Compound & Space group & Case & Theory & Remark & Result & observed \\
\hline
BeZnTe$_2$ (beryllium zinc telluride) & #115 & neutral Zn vacancy (V$_\text{Zn}$), 32-atom cell, chemical potentials of the pure elements & DFT (r2SCAN) & - & energy of formation 2.5 eV & - \\
amorphous Hf56La44 oxynitride with 24% N & - & - & r2SCAN with HSE06's shift & a learned potential made the glass & theoretical band gap energy by the Tauc method 3.731 eV; n at 633 nm 2.240 & - \\
Sr2Zr5N8 & Cm & - & DFT (r2SCAN) & - & E$_{form}$ -1.7 eV per atom & - \\
ZnIn$_2$TeSe$_3$ & #1 & In vacancy (V$_\text{In}$), 1a site at (0.49, 0.52, 0.0) & r2SCAN+rVV10 with HSE06 band edges & further charges may be stable & double donor level (2+/1+) above E$_v$ 0.15 eV; double donor level (2+/1+) below E$_c$ 1.50 eV; transition level (1+/1-) above E$_v$ 0.53 eV; transition level (1+/1-) below E$_c$ 1.13 eV; triple acceptor level (2-/3-) above E$_v$ 1.58 eV; triple acceptor level (2-/3-) below E$_c$ 0.08 eV & - \\
PdAu$_2$F$_6$ (palladium gold fluoride) & #2 & conduction electrons & r2SCAN + SOC & The undoped crystal's own electrons and holes change the coefficient by 10 μV/K or more up to 10¹⁹ per cm³ at 600 K and up to 10²⁰ at 900 K, and the second set's often at heavier doping and lower temperature too. Those values hang on the gap, and on giving electrons and holes the same relaxation time. r2SCAN usually makes a gap too narrow. HSE06 gives these bands a gap of 1.90 eV & absolute Seebeck coefficient S(T = 300 K) at doping level N = 1e+18 cm⁻³ -669 uV/K; absolute Seebeck coefficient S(T = 300 K) at doping level N = 1e+19 cm⁻³ -471 uV/K; absolute Seebeck coefficient S(T = 300 K) at doping level N = 1e+20 cm⁻³ -275 uV/K; absolute Seebeck coefficient S(T = 300 K) at doping level N = 1e+21 cm⁻³ -99 uV/K & - \\
Zr$_8$Si (zirconium silicide) & #139 & (110) surface plane, outermost layer Zr$_2$Si, subsurface Zr and, on the other side, outermost layer Zr, subsurface 2 Zr & DFT (r2SCAN) & - & average surface energy 1.55 J/m^2; mean direction-averaged surface stress (tensile positive) 2.4 N/m & - \\
Pt2HfO6 & P42/mnm & temperature: 300 & DFT (r2SCAN) & - & lattice thermal conductivity along the most conductive direction at 300 K (BTE, r2SCAN) 20.59 W m-1 K-1; average lattice thermal conductivity κ$_L$ at 300 K without isotope scattering (Boltzmann transport equation, r2SCAN) 19.44 W m-1 K-1; τ$_{4ph}$⁻¹/τ$_{tot}$⁻¹ for heat-carrying modes (r2SCAN-BTE, T = 300 K) 5.8 %; r2SCAN BTE mean free path Λ$_{50}$ at 50% thermal conductivity accumulation at 300 K 54.6 nm; r2SCAN phonon thermal conductivity in the a direction at 300 K from Boltzmann transport theory 18.53 W m-1 K-1; b-axis lattice thermal conductivity at 300 K from the Boltzmann transport equation with r2SCAN 18.53 W m-1 K-1 & - \\
Rb$_2$Pd$_3$Se$_4$ (rubidium palladium selenide) & #70 & antisite Pd on the Rb sublattice (Pd$_\text{Rb}$) & r2SCAN+rVV10 with HSE06 band edges & - & ZPL energy for electron capture by the 0 charge state 0.92 eV; lattice reorganization energy λ (e⁻ capture, initial q = 0) 0.11 eV; PL band maximum ħω_max for radiative capture of a CBM electron in charge state 0 0.81 eV; full width at half maximum of the emission band at 300 K for electron capture at charge 0 0.18 eV & - \\
AcCI & C2/m & - & r2SCAN+rVV10 & - & E$_{form}$ -1.0 eV per atom & - \\
SrAuZnGe$_2$ (strontium gold zinc germanide) & #119 & - & DFT (r2SCAN) & - & bandgap calculated with spin–orbit coupling (SOC) 0.00 eV & - \\
MgZn$_2$Se$_3$ (magnesium zinc selenide) & #36 & - & DFT (r2SCAN) & - & shear modulus G 24 GPa; Young's modulus (Y) 63 GPa & - \\
C12H8Cl2N4Pd & P21/c & - & r2SCAN+rVV10 shifted to the HSE06 gap & - & index of refraction at 589 nm along a principal axis tilted 7° from a 1.62; refractive index (589 nm, nearly ⊥ ab plane) 1.96; refractive index n$_b$ at 589 nm 2.07 & - \\
AlSe (aluminum selenide) & #194 & - & r2SCAN+rVV10 & - & in-plane (ab) electron effective mass 0.47 m₀; c-axis electron effective mass 0.52 m₀ & - \\
HfNb$_2$B$_4$ (hafnium niobium boride) & #71 & - & DFT (r2SCAN) & doubtful: two programs disagree under PBEsol & extinction coefficient k at 589 nm 3.113 & - \\
Cd3O2Cl2 & P21/c & - & DFT (r2SCAN) & - & α$_e$ 1.73; stabilisation energy of the electron polaron 54 meV; e⁻ polaron eff. mass 0.34 m₀; Fröhlich α (holes) 4.51; polaron binding energy E$_p$ (holes) 147 meV; hole polaron effective mass 5.4 m₀ & - \\
ordered AlSb$_{0.75}$As$_{0.25}$ & #215 & As 3d5/2 level & hybrid DFT (HSE06) & - & binding energy below the valence band edge 40.06 eV & - \\
C$_{10}$H$_9$I$_3$N$_2$ & #2 & - & r2SCAN+rVV10 & - & electron DOS mass m$_{de}$ 2.4 m₀; conduction band effective density of states N$_c$ at 300 K 9.5e+19 cm⁻³; energy separation between the two lowest conduction bands 0.00 eV; hole effective mass m$_h$* 2.8 m₀; valence-band density-of-states effective mass 5.0 m₀; valence-band effective DOS at 300 K 2.8e+20 cm⁻³ & - \\
ZrVTe$_4$ (zirconium vanadium telluride) & #12 & - & r2SCAN+rVV10 & - & electric field gradient V$_{zz}$ at Zr -5.20 ×10²¹ V/m²; η$_Q$(Zr) 0.51; magnitude of e²qQ/h at the Zr site 22.1 MHz; frequency of the uppermost Zr NQR line 6.34 MHz; electric field gradient V$_{zz}$ at V 3.07 ×10²¹ V/m²; η$_Q$(V) 0.82 & - \\
Ba$_4$CdRe$_2$O$_{12}$ (barium cadmium rhenium oxide) & #160 & - & hybrid DFT (HSE06) & - & theoretical band-gap energy 3.3 eV & - \\
intermetallic YNi$_4$Al & #65 & - & DFT (r2SCAN) & - & resistivity temperature coefficient α at 300 K 0.37 % per K; volume resistivity at 77 K 1.8 μΩ cm; lowest 8 nm nanowire resistivity among the three axes at 300 K 28 μΩ cm; current-weighted electron mean free path at 300 K 11 nm; Drude relaxation time at 300 K 24 fs; electronic thermal conductivity κ$_e$ at 300 K estimated using the Wiedemann-Franz law 56 W m-1 K-1 & - \\
amorphous Hf–O (33.3 at.% Hf and 66.7 at.% O) & - & holes trapped by the film itself & hybrid DFT (HSE06) & this method missed its lab check; a learned potential made the glass; only 2 of 6 sites gave a value & spread (1σ) across sites of the vertical defect level above E$_v$ for charge +2 to +1 0.18 eV & - \\
SrGeTeO$_6$ & #149 & - & DFT (r2SCAN) & - & square root of the c-axis mean-square displacement (MSD) of Sr at 298 K 0.073 Å; rms displacement of Sr perpendicular to c at 298 K 0.091 Å; square root of the c-axis mean-square displacement (MSD) of Ge at 298 K 0.079 Å; rms displacement of Ge perpendicular to c at 298 K 0.061 Å; square root of the c-axis mean-square displacement (MSD) of Te at 298 K 0.073 Å; rms displacement of Te perpendicular to c at 298 K 0.057 Å & - \\
intermetallic Ba$_3$CuIn & #12 & - & DFT (r2SCAN) & - & electron population outside the atomic regions per formula unit 0.09 & - \\
Nb$_2$AlC MAX phase & #194 & - & DFT (r2SCAN) & - & D(E) averaged from about 0.2 eV below to about 0.2 eV above E$_F$ 0.366 states/eV per atom & - \\
AgCuIn$_2$S$_4$ (silver copper indium sulfide) & #121 & Sr substituting for Ag (Sr$_\text{Ag}$) & hybrid DFT (HSE06) & - & donor level (1+/0) above E$_v$ 1.07 eV; donor level (1+/0) below E$_c$ 0.01 eV & - \\
ScB$_2$ (0001) [P6/mmm]/InP (111)A [F$\bar{4}$3m], lattice match 2 & - & - & r2SCAN+rVV10 with HSE06 band edges & this method failed a lab check: a barrier's change between two metals on one substrate & Schottky barrier to the conduction band 0.677 eV; Schottky barrier to the valence band 0.705 eV & - \\
Yb2Ni12P7 & P-6 & - & RPBE & - & lattice parameter a 9.137 Å; c-axis lattice parameter 3.694 Å & a = 9.051, c = 3.658 Å (diffraction) \\
Pnma SrRuO3(100) on Cmc21 Sr2Nb2O7(010) & - & - & r2SCAN+rVV10 & - & d$_{min}$ (film–substrate) 2.08 Å; interfacial dipole -0.312 eV & - \\
intermetallic HfPd$_2$In & #123 & +0.8% biaxial strain parallel to (001) & DFT (LDA) & - & theoretical band-gap energy 0.0 eV & unstrained HfPd2In (Heusler, Fm-3m): band gap 0 eV (a metal, no gap) \\
intermetallic Ta$_2$Rh$_5$Pt & #55 & - & DFT (r2SCAN) & - & bandgap calculated with spin–orbit coupling (SOC) 0.00 eV & - \\
K$_2$HfTeO$_6$ & #225 & ε = +2.4% along [001], all other strain components zero & hybrid DFT (HSE06) & - & theoretical E$_g$^dir 4.108 eV & - \\
V$_4$GaC$_2$P & #187 & - & DFT (r2SCAN) & - & mean atomic volume 11 Å³/atom & - \\